DFT results

Compound & Space group & System & Method & Remark & Result & observed \\
\hline
hexagonal MoAl & P6_3/mmc & on the lattice of TaAl & HSE06 hybrid DFT & - & average DOS within approximately ±0.2 eV of the Fermi level 0.480 states/eV per atom; avg. Fermi velocity vF 7.837 10⁵ m/s & - \\
hexagonal NiCu2Sn2 & P-6m2 & on the lattice of PdCu2Sn2 & DFT (PBEsol) & - & average DOS within approximately ±0.2 eV of the Fermi level 0.333 states/eV per atom & - \\
monoclinic Pd4CuAg & C2/m & on the lattice of Pd4CuIn & BEEF-vdW & - & average DOS within approximately ±0.2 eV of the Fermi level 1.496 states/eV per atom & - \\
rhombohedral SrIr2PdGa4 & R-3m & - & r2SCAN meta-GGA & - & reflectance at 450 nm 46 %; reflectance at 550 nm 57 %; reflectance at 633 nm 62 %; reflectance at 650 nm 63 % & - \\
SrAgPuCl6 & P-31c & - & r2SCAN+U & - & theoretical energy gap 1.99 eV & - \\
orthorhombic Rh2NiCuAl4 & Amm2 & at 10 GPa & OFR2 & - & theoretical energy gap 0.00 eV & - \\
orthorhombic ZrGeO4 & Cmmm & -2.25% biaxial strain in the (010) plane & DFT (PBEsol) & - & mean atomic volume 10.7 Å³ per atom & unstrained ZrGeO4 (I41/a): volume = 10.41 Å³/atom (diffraction) \\
hexagonal Pt9Ga3B4 & P-62c & - & r2SCAN meta-GGA & - & density of states at the Fermi level with spin-orbit coupling 0.29 per eV per atom & - \\
triclinic MnNbO3 & P-1 & at 600 K & r2SCAN+U & - & phononic part of the thermal conductivity 3.5 W m⁻¹ K⁻¹; isotopically pure κph 3.5 W m⁻¹ K⁻¹; κ_lat (grain size 100 nm) 2.8 W m⁻¹ K⁻¹; lattice heat diffusivity 1.0 mm²/s; volumetric specific heat at constant volume 3.30 MJ/(m³ K); heat-capacity-weighted mean anharmonic linewidth relative to frequency (%) 5.4 & - \\
K3ScTe3 & C2/m & - & r2SCAN+rVV10 & - & theoretical Eg^dir 2.01 eV; theoretical electronic band gap Eg with SOC included 1.92 eV & - \\
FeIr2Rh & - & (100) slab, about 8 Å thick ({110} on the underlying tetragonal axes), with Cr for the outermost Fe & DFT (PBEsol) & - & average DOS within approximately ±0.2 eV of the Fermi level 1.250 states/eV per atom; near-EF spin polarization 17.28 %; maximum atom-resolved spin moment 2.497 Bohr magnetons & - \\
Zn0.54Hf0.19In0.16Ge0.11O1.38 glass & - & - & r2SCAN meta-GGA & a learned potential made the glass & static dielectric constant 15.266 & - \\